Measured properties

Researchers measured KAlSi2O6 (leucite, I41/a, Z = 16) and found that its volume of the unit cell is 2355 Å³. When KCuTe (P63/mmc, 6 atoms per cell, diffraction) is measured, the volume of the unit cell is 171.4 Å³.